Computed values

Dy2CF2 (R-3m); r2SCAN+rVV10; elongation of the equilibrium shape: 1; flatness of the equilibrium shape: 6.94; share of the equilibrium shape on its main form of face: 77 %; mean surface energy of the equilibrium shape: 0.39 J/m²; formation energy of a 5 nm particle: -2.597 eV per atom; sphericity of the equilibrium shape: 0.53
Hf4CNS2 (P-3m1); DFT-r2SCAN; mean Bader charge (Hf): 1.80 e; mean Bader charge (C): -2.28 e; mean Bader charge (N): -2.03 e; mean Bader charge (S): -1.45 e
YGeF7 (P21/c); DFT-r2SCAN; bulk modulus: 64 GPa
Mg7TeI12 (R-3); r2SCAN+rVV10; bulk modulus: 23 GPa
CuPd6Fe2 (Fmmm); DFT-r2SCAN; volume: 14 Å³ per atom
CaGe3S4 (Cmcm); HSE06+SOC; undoped conductivity over relaxation time (600 K): 8.7e-05 ×10¹⁸ per Ω m s; undoped conductivity over relaxation time (900 K): 0.0060 ×10¹⁸ per Ω m s
TiNaRbO3 (C2/c); r2SCAN shifted to the HSE06 gap; refractive index at 589 nm (along a): 1.77; refractive index at 589 nm (perpendicular to the ab plane): 1.86; refractive index at 589 nm (along b): 1.87
Pa2GeSbH2 (P-3m1); DFT-r2SCAN; quadrupole coupling size (Sb): 0.757 MHz; highest NQR line (Sb): 0.227 MHz; field gradient Vzz (H): -0.54 ×10²¹ V/m²; field gradient's asymmetry (H): 0.00; quadrupole coupling size (H): 0.037 MHz; highest NQR line (H): 0.028 MHz
KFrI2 (R-3m); DFT-r2SCAN; static dielectric constant: 5
Y2C3O9 (I213); DFT-r2SCAN; specific heat at 300 K: 0.602 J/(g K)
HfCoPdIn (P-43m); MACE-MPA-0 (machine-learned potential); volume: 17 Å³ per atom
Hf2TiSe6 (C2/m), +1% uniaxial strain along [010]; HSE06+D3; theoretical band gap: 0.7 eV
AlGaCoO4 (P41); r2SCAN+U; theoretical least direct gap: 2.89 eV
InAgSe2 (R-3m); WC; density of states within about 0.4 eV of the Fermi level: 0.358 states/eV per atom
NaSbO2F2 (P21/c); DFT-r2SCAN; field gradient Vzz (Na): -0.73 ×10²¹ V/m²; field gradient's asymmetry (Na): 0.49; quadrupole coupling size (Na): 1.83 MHz; highest NQR line (Na): 0.950 MHz; field gradient Vzz (Sb): -8.73 ×10²¹ V/m²; field gradient's asymmetry (Sb): 0.68
KRbNa2ZrTe4 (P2); DFT-PBEsol; theoretical band gap: 1.6 eV
Ga3MgY2 (Fmmm); DFT-r2SCAN; nearest neighbours (Ga–Ga): 2.55 Å; nearest neighbours (Mg–Ga): 2.63 Å; nearest neighbours (Y–Ga): 3.11 Å; nearest neighbours (Y–Mg): 3.17 Å
Fm-3m YSe (100)/P4/nmm SnO (001); r2SCAN+rVV10 with HSE06 band edges (remark: this method failed a lab check: a barrier's change between two metals on one substrate); electron barrier: -0.36 eV; hole barrier: 0.60 eV
berndtite (SnS2) (P-3m1), Nb_Sn defect; DFT-HSE06; transition level above valence band (+1/0): 1.11 eV; transition level below conduction band (+1/0): 1.21 eV
Mg4Rh2PtAu (R-3m); PET-OMAD-S (machine-learned potential); formation energy: -0.6 eV per atom
Ga4PAsSb2 (Amm2); WC; theoretical band gap: 0.0 eV
PuMgRbCl6 (P-31c); r2SCAN+U; formation energy: -2.3 eV per atom
MoP (P-6m2); PBEsol+DMFT; largest lasting moment of a d shell in the paramagnet: 0.065 μB; largest instantaneous moment of a d shell: 1.715 μB; mass enhancement of the quasiparticles: 1.091
2H-AlCuO2, +1.5% biaxial (10-10) strain at constant perpendicular cell length; DFT-HSE06; mean electron effective mass: 0.64 electron masses
MgBa2SeO6 (Fm-3m); PBEsol+D3(BJ); volume: 12 Å³ per atom
AlAcO3 (Pm-3m); DFT-HSE06; formation energy: -3.4 eV per atom
C11H12O5 (P1); r2SCAN+rVV10; electron density of states mass: 3.3 m_e; effective density of conduction states at 300 K: 1.5e+20 per cm³; distance to the next conduction band: 0.25 eV; hole mass: 4.9 m_e; hole density of states mass: 7.6 m_e; effective density of valence states at 300 K: 5.2e+20 per cm³
Pb3Mg3S4Se2 (C2), Se_S^{0} defect (3-fold site), 36-atom cell, μi = μi(pure element); rev-vdW-DF2 (remark: doubtful: it includes the strain energy of another functional's geometry); formation energy: 0.4 eV
Ca2K3SbO6 (C2/m); DFT-HSE06; theoretical least direct gap: 4.80 eV
MnS (I-4m2); LAK; volume: 22 Å³ per atom [experiment: MnS (F-43m): volume = 21.95 Å³/atom (diffraction)]
In5Ga6 (C2/m); DFT-r2SCAN; electrons per atom (filled shells, Ga 4p): 2.0; band centre from the Fermi level (filled shells, Ga 4p): -3.65 eV
K3NaW2O8 (C2/c), electrons; r2SCAN+SOC (remark: The electrons are so heavy that they may hop rather than move in bands, which the calculation assumes); Seebeck coefficient at 300 K (doping 1e+18 per cm³): -674 μV/K; Seebeck coefficient at 300 K (doping 1e+19 per cm³): -475 μV/K; Seebeck coefficient at 300 K (doping 1e+20 per cm³): -278 μV/K; Seebeck coefficient at 300 K (doping 1e+21 per cm³): -83 μV/K